First-principles data

cubic Sc2O3 [Ia-3] by DFT (r2SCAN) -> C_V at 50 K 5.0 J/(mol K), C_V at 100 K 27.0 J/(mol K), C_V at 200 K 71.0 J/(mol K), C_V at 298 K 94.0 J/(mol K), C_V at 600 K 115.5 J/(mol K), C_V at 1000 K 121.5 J/(mol K) [measured: heat capacity 94 J/(mol K) (cubic)]
Ni₂ScTaO₆ [#146] by r2SCAN+U -> C_V at 50 K 21 J/(mol K), C_V at 100 K 71 J/(mol K), C_V at 200 K 151 J/(mol K), C_V at 298 K 192 J/(mol K), C_V at 600 K 232 J/(mol K), C_V at 1000 K 243 J/(mol K)
TlCuSe [P4/nmm] by r2SCAN+rVV10 -> C_V at 50 K 47.7 J/(mol K), C_V at 100 K 64.5 J/(mol K), C_V at 200 K 72.0 J/(mol K), C_V at 298 K 73.5 J/(mol K), C_V at 600 K 74.4 J/(mol K), C_V at 1000 K 74.7 J/(mol K)
cesium manganese bromide (CsMnBr₃) [#194] by r2SCAN+U+rVV10 -> C_V at 50 K 71.5 J/(mol K), C_V at 100 K 104.0 J/(mol K), C_V at 200 K 118.5 J/(mol K), C_V at 298 K 122.0 J/(mol K), C_V at 600 K 124.0 J/(mol K), C_V at 1000 K 124.5 J/(mol K)
TiFe₄Si₃ [#123] by DFT (r2SCAN) -> C_V at 50 K 8.0 J/(mol K), C_V at 100 K 54.4 J/(mol K), C_V at 200 K 133.6 J/(mol K), C_V at 298 K 165.6 J/(mol K), C_V at 600 K 190.4 J/(mol K), C_V at 1000 K 196.0 J/(mol K)
Ga2Te3 [I41md] by r2SCAN+rVV10 -> C_V at 50 K 57.0 J/(mol K), C_V at 100 K 92.5 J/(mol K), C_V at 200 K 114.5 J/(mol K), C_V at 298 K 120.0 J/(mol K), C_V at 600 K 123.5 J/(mol K), C_V at 1000 K 124.5 J/(mol K) [measured: Ga2Te3 (cubic zinc blende with disordered cation vacancies, F-43m): heat capacity 125.1 J/(mol K) (powder, 298 K, Tian-Calvet and relaxation calorimetry)]
Zr2MoO4(PO4)2 [Pbcn] by DFT (r2SCAN) -> C_V at 50 K 54 J/(mol K), C_V at 100 K 131 J/(mol K), C_V at 200 K 231 J/(mol K), C_V at 298 K 289 J/(mol K), C_V at 600 K 371 J/(mol K), C_V at 1000 K 403 J/(mol K)
ordered MgTe₀.₅S₀.₅ [#122] by r2SCAN+rVV10 -> C_V at 50 K 13.2 J/(mol K), C_V at 100 K 26.8 J/(mol K), C_V at 200 K 40.8 J/(mol K), C_V at 298 K 45.4 J/(mol K), C_V at 600 K 48.6 J/(mol K), C_V at 1000 K 49.4 J/(mol K)
CoPt7 [Fm-3m] by DFT (r2SCAN) -> C_V at 50 K 80.8 J/(mol K), C_V at 100 K 151.2 J/(mol K), C_V at 200 K 185.6 J/(mol K), C_V at 298 K 192.8 J/(mol K), C_V at 600 K 197.6 J/(mol K), C_V at 1000 K 199.2 J/(mol K)
CuBe₂GaTe₄ [#121] by r2SCAN+rVV10 -> C_V at 50 K 63.2 J/(mol K), C_V at 100 K 116.0 J/(mol K), C_V at 200 K 161.6 J/(mol K), C_V at 298 K 179.2 J/(mol K), C_V at 600 K 193.6 J/(mol K), C_V at 1000 K 197.6 J/(mol K)
BaCu(SeO3)2 [C2/c] by DFT (r2SCAN) -> C_V at 50 K 56 J/(mol K), C_V at 100 K 106 J/(mol K), C_V at 200 K 162 J/(mol K), C_V at 298 K 194 J/(mol K), C_V at 600 K 231 J/(mol K), C_V at 1000 K 242 J/(mol K)
ordered Mg₂.₅Zn₀.₅N₂ [#59] by DFT (r2SCAN) -> C_V at 50 K 8.5 J/(mol K), C_V at 100 K 31.5 J/(mol K), C_V at 200 K 72.5 J/(mol K), C_V at 298 K 94.5 J/(mol K), C_V at 600 K 115.5 J/(mol K), C_V at 1000 K 121.5 J/(mol K)
BaBi₂O₆ [#70] by DFT (r2SCAN) -> C_V at 50 K 47.7 J/(mol K), C_V at 100 K 90.9 J/(mol K), C_V at 200 K 150.3 J/(mol K), C_V at 298 K 181.8 J/(mol K), C_V at 600 K 211.5 J/(mol K), C_V at 1000 K 219.6 J/(mol K)
ScV2Ga4 [I4/mmm] by DFT (r2SCAN) -> C_V at 50 K 36.4 J/(mol K), C_V at 100 K 99.4 J/(mol K), C_V at 200 K 148.4 J/(mol K), C_V at 298 K 162.4 J/(mol K), C_V at 600 K 171.5 J/(mol K), C_V at 1000 K 173.6 J/(mol K)
LiCrBr₄ [#10] by r2SCAN+U+rVV10 -> C_V at 50 K 49.8 J/(mol K), C_V at 100 K 97.2 J/(mol K), C_V at 200 K 131.4 J/(mol K), C_V at 298 K 141.0 J/(mol K), C_V at 600 K 147.6 J/(mol K), C_V at 1000 K 148.8 J/(mol K)
Cu₂MnSnTe₃S [#8] by r2SCAN+rVV10 -> C_V at 50 K 81.6 J/(mol K), C_V at 100 K 142.4 J/(mol K), C_V at 200 K 180.8 J/(mol K), C_V at 298 K 190.4 J/(mol K), C_V at 600 K 196.8 J/(mol K), C_V at 1000 K 198.4 J/(mol K)